First-principles data

Mo$_3$Ni$_2$O$_8$ in P6$_3$mc was studied in r2SCAN+U, with HSE06's ε∞, where its static ε$_r$ equals 11.4. In experiments on CdF2 (Fm-3m), the static permittivity is 8 (cubic fluorite, radio-frequency impedance). Within HSE06, cubic cadmium difluoride is found to have a static ε$_r$ of 9.0. Within r2SCAN+U and HSE06, GeO$_4$V in I4$_1$md is found to have a static ε$_r$ of 36.4. Within r²SCAN, diindium trioxide (In$_2$O$_3$) in Pbcn is found to have a static ε$_r$ of 13.5. Within r²SCAN, S$_3$Sr$_2$Zn in Pnma is found to have a static ε$_r$ of 11.9. In$_2$Li$_2$S$_3$Se in C2 was studied in r²SCAN, where its static ε$_r$ equals 7.8. Within r²SCAN, BeTe$_2$Zn in Pmn2$_1$ (-1.2% uniaxial deformation along [001]) is found to have a static ε$_r$ of 9.4. Experimentally, PbTiO3 (perovskite, P4mm) has a static permittivity of 200 (approximate value). PX-phase lead(II) titanate was studied in r²SCAN, where its static ε$_r$ equals 45.1. CsRbTe in P4/nmm ((001) in-plane biaxial strain of +3%, no out-of-plane cell relaxation) was studied in PBEsol, where its static ε$_r$ equals 6.7. Within r²SCAN, LuSeH in P-6m2 is found to have a static ε$_r$ of 14.4. Within r²SCAN, Ga2STe2 in Cc is found to have a static ε$_r$ of 11.2. Bi$_2$F$_8$Hg in C2/m was studied in r²SCAN, where its static ε$_r$ equals 25.2. Within r2SCAN and r2SCAN+rVV10, K$_3$SiTe$_3$ in C2/m is found to have a static ε$_r$ of 7.9. NH4FeBr3 in P1 was studied in r2SCAN+U+rVV10 and HSE06, where its static ε$_r$ equals 8.5. Within r²SCAN, Ca$_3$InP$_3$ in Pnma is found to have a static ε$_r$ of 17.9. Measurements on ZrSiO4 (phase not stated) find a static permittivity of 11.5 (298 K). Within r²SCAN, reidite (ZrSiO4) in I41/a is found to have a static ε$_r$ of 14.9. chalcopyrite BCuS$_2$ was studied in r²SCAN, where its static ε$_r$ equals 9.1. Sr3ZnCoO6 in C2/c was studied in r2SCAN+U and PBEsol+U, where its static ε$_r$ equals 14.2. B$_3$H$_4$Na$_3$O$_8$ in Cc was studied in r²SCAN, where its static ε$_r$ equals 6.7. InPSi$_2$ in Pca2$_1$ was studied in r2SCAN+rVV10, where its static ε$_r$ equals 12.7. Experimentally, P3N5 (amorphous) has a static permittivity of 4.4 (film, 298 K, plasma-deposited, independent of frequency). α-P3N5 in C2/c was studied in r²SCAN, where its static ε$_r$ equals 8.0. Within r²SCAN, alumotantite (aluminum orthotantalate) is found to have a static ε$_r$ of 33.0. YSeF in Cmcm was studied in r²SCAN, where its static ε$_r$ equals 12.1. KCdSbCl6 in P312 (-2% biaxial strain in the (0001) plane) was studied in PBEsol, where its static ε$_r$ equals 10.6. NaSbO2 in C2/c was studied in PBEsol (remark: doubtful), where its static ε$_r$ equals 16.3. GeS$_2$Se$_2$Sr$_2$ in Ama2 was studied in r2SCAN and r2SCAN+rVV10, where its static ε$_r$ equals 10.6. Cs3SO4H in P-43m was studied in PBEsol, where its static ε$_r$ equals 7.7. Within r2SCAN+U and HSE06, pyr-ferric fluoride is found to have a static ε$_r$ of 6.0. Cu$_2$La$_2$O$_5$ in Pbam was studied in PBEsol+U, where its static ε$_r$ equals 27.8. Measurements on LiBC (P63/mmc) find a static permittivity of 15 (Lorentz-oscillator fit of infrared reflectivity). lithium borocarbide (LiBC) in P6$_3$/mmc was studied in r²SCAN, where its static ε$_r$ equals 15.1. Within r2SCAN and r2SCAN+rVV10, Bi$_2$S$_4$Sr$_3$Te$_2$ in R$\bar{3}$m is found to have a static ε$_r$ of 26.5. Within r²SCAN, magnesium selenate (MgSeO$_4$) in Pnma is found to have a static ε$_r$ of 7.7.